First-principles data

Cl6MnZn (P-31m) by HSE06 -> calculated minimum direct band gap 2.19 eV
HInO5PRb (P43212) by HSE06 -> calculated minimum direct band gap 5.43 eV, bandgap calculated with spin–orbit coupling (SOC) 5.42 eV
KSe3U (Pnma) by HSE06 -> calculated minimum direct band gap 1.62 eV
BiCaEu2Na3Sb2 (Amm2) by HSE06 -> calculated minimum direct band gap 1.14 eV
AgGdS2 (P41212) by HSE06 -> calculated minimum direct band gap 2.78 eV
Ca2F3H4Rb3 (Immm) by HSE06 -> calculated minimum direct band gap 4.98 eV, bandgap calculated with spin–orbit coupling (SOC) 4.93 eV
BaF6Sn (R-3) by HSE06 -> calculated minimum direct band gap 7.85 eV, bandgap calculated with spin–orbit coupling (SOC) 7.85 eV, calculated smallest same-k valence-to-conduction gap with SOC 7.85 eV
AlBBe (F-43m) by HSE06 -> calculated minimum direct band gap 2.94 eV
h-FeLuO3 (P63cm) by HSE06 -> calculated minimum direct band gap 3.05 eV [experiment: FeLuO3 (hexagonal, P63cm): band gap = 2.0 eV (film, optical transmittance)]
Cl8KMn2Rb3 (P-3m1) by HSE06 -> calculated minimum direct band gap 5.23 eV
RbAcSiSe4 (P21/m) by r2SCAN+rVV10 -> calculated minimum direct band gap 2.74 eV, bandgap calculated with spin–orbit coupling (SOC) 2.64 eV
AgF5Ti (C2/c) by r2SCAN -> calculated minimum direct band gap 1.91 eV